According to r²SCANh, rhombohedral TiMgN2 (R-3m, No. 166) has a calculated lowest direct bandgap of 2.41 eV, a mass density of 4.29 g/cc and an energy relative to competing phases of -134 meV/atom.
Experiment gives unstrained SiC (P3m1) a volume of 10.35 Å³/atom (diffraction). According to PBEsol, 21R-silicon carbide (uniaxial strain ε = -1% along [1-100]) has a cell volume per atom of 10.3 Å^3/atom.
According to HSE06, tetragonal ZnCdMg2Se4 (I-42m, No. 121) has a calculated lowest direct bandgap of 2.72 eV.
At the r2SCAN level, Ga2Al2Sn (I4/mmm) shows a calculated E_gap of 0.00 eV.
According to r2SCAN, orthorhombic In3Sr7O2 (Cmmm, No. 65) has a formation enthalpy of -1.31 eV/atom.
At the r²SCAN+rVV10 with HSE06 band edges level, the cubic germanium (110)/orthorhombic Sr2SnS4 (010) interface shows a hole barrier from Ge into Sr2SnS4 of 1.67 eV and an electron barrier from Sr2SnS4 into Ge of -1.24 eV.
At the r2SCAN level, the (100) monoclinic Ir3Co surface (C2/m, No. 12) (outermost layer CoIr, subsurface 2 Ir) shows a work function of 5.15 eV.
Experiment gives TiN (Fm-3m) a bulk modulus of 270 GPa (polycrystal, 298 K). At the vdW-DF3-opt2 level, rock-salt TiN (Fm-3m) shows a bulk modulus K of 293 GPa.
According to r²SCAN+rVV10, rhombohedral Tl2CsSbBr6 (R3, No. 146) has a formation enthalpy of -1.02 eV/atom.
At the r²SCAN+rVV10 level, monoclinic Sn2P2O7 (tin(II) diphosphate) (C2/c, No. 15) shows a minimum P–O interatomic distance of 1.51 angstrom and a minimum Sn–O interatomic distance of 2.09 angstrom.
According to HSE06, rhombohedral Zn3Al (R-3m, No. 166) (biaxial ε∥ = +3%, (0001) plane) (remark: doubtful: differences from other cells or methods may come from unequal k-meshes, smearings or other settings) has a lowest zone-centre optic mode frequency (negative when imaginary) of 58.40 cm^-1.
At the r2SCAN level, InCr3S5 (C2/m) shows an a-axis hole effective mass of 2.0 m_e, a hole effective mass along the b axis of 5.6 m_e and an out-of-plane hole effective mass (⊥ ab) of 10 m_e.
At the r2SCAN level, hexagonal Ga3IrCa3Ge2 (P-62m, No. 189) shows a mean interband ε″ (800–2500 nm) of 16.
At the LDA level, tetragonal Sr2RbCsAs2 (P4mm, No. 99) shows a cell volume per atom of 37.3 Å^3/atom.
At the r²SCAN+rVV10 level, the fcc cobalt (100)/cubic ZrMo2 (100) interface shows a work of separation per unit area of 4.18 J m-2, a shortest interatomic distance across the interface of 2.43 angstrom and a ΔΦ (Co relative to ZrMo2) of 0.830 eV.
According to r²SCAN+U, tetragonal GeVO4 (I-4, No. 82) has a mean on-site interatomic force constant (IFC) for Ge of 563 N/m, a mean on-site interatomic force constant (IFC) for V of 555 N/m and a mean on-site interatomic force constant (IFC) for O of 272 N/m.
According to r²SCAN+U+rVV10, triclinic C12H16I3KMnO15 (P1, No. 1) has a formation enthalpy of -0.82 eV/atom.
At the r2SCAN level, MgNi2O4 (I41/a) shows a magnetic moment of 0.29 μB/atom.
According to HISS, TiSi2-type Al2Ru (+1.5% uniaxial deformation along [010], cell otherwise fixed) has a calculated Eg (direct) of 1.877 eV, a strain energy of 3.373 meV/atom and a uniaxial stress (tension positive) of 5.243 GPa.
According to r²SCAN and HSE06, monoclinic TlCuSeO5H (P21/m, No. 11) has a position of the strongest infrared absorption band of 844 cm^-1, an intensity of the strongest infrared line of 850 km/mol, a total intensity of the IR-active modes of 3991 km/mol and a wavenumber of the highest-lying longitudinal polar phonon of 3663 cm^-1.
According to r2SCAN, a neutral Zn vacancy (site 1 of 3) in MgZnSe2 (Cm) (24-atom cell, from the pure elements) has a ΔEf of 3.94 eV.
According to HSE06, tetragonal Al2SiSe (I-42d, No. 122) (remark: doubtful: it includes the strain energy of another functional's geometry) has a formation enthalpy of -0.37 eV/atom.
According to r²SCAN+U, tetragonal NiBi2O6 (P42/mnm, No. 136) has an asymptotic Curie temperature of -36 K.
At the r2SCAN level, BaGd2Sc2O7 (P42/mnm) shows a principal EFG component Vzz at the Ba site of -12.1 ×10²¹ V/m², a quadrupole asymmetry parameter for barium of 0.51, a magnitude of the Ba quadrupole coupling constant of 69.1 MHz, a highest ν_NQR(Ba) of 36.0 MHz, a principal EFG component Vzz at the Gd site of 10.1 ×10²¹ V/m² and a quadrupole asymmetry parameter for gadolinium of 0.47.
At the r2SCAN level, Mo substituting for Nb (site 5 of 7) in Nb13Pd3 (Amm2) (1 in 26) shows a density of electronic states g(E) within roughly 0.4 eV on either side of the Fermi level of 0.855 states/eV per atom.
At the r2SCAN level, tetragonal MgCaP (I4/mmm, No. 139) shows an interstitial electron count per f.u. of 0.53.
At the r²SCAN+U level, the (11-1) surface of Sr2NbMoO6 (C2/m) (ending in O over NbMoO2, from the bulk band edges) shows a conduction band minimum below the vacuum level of 2.41 eV.
At the r2SCAN level, orthorhombic MoZr2Ge6 (C222, No. 21) shows a CIE 1976 lightness of 80, an a* of -1, a CIELAB b* (+ yellow, − blue) of 0.00 and a C* (CIELAB color) of 1.
According to r2SCAN, the 237Np Mössbauer resonance in rhombohedral NpHgTl2I6 (R3, No. 146) has a Np isomer shift relative to NpAl2 of 3 mm/s.
At the r2SCAN level, Hf2Rh2Au (P4/mbm) shows a position of the reflectivity dip of 400 nm and a reflectance R(λ_dip) of 43 %.
At the r²SCAN+SOC level, hexagonal CuSrSi (P63/mmc, No. 194) shows a formation enthalpy of -0.39 eV/atom.
According to HSE06, the (11-20) trigonal RuNb2 surface (P-3m1, No. 164) (d_slab = 4.5 Å) has a work function of 4.36 eV.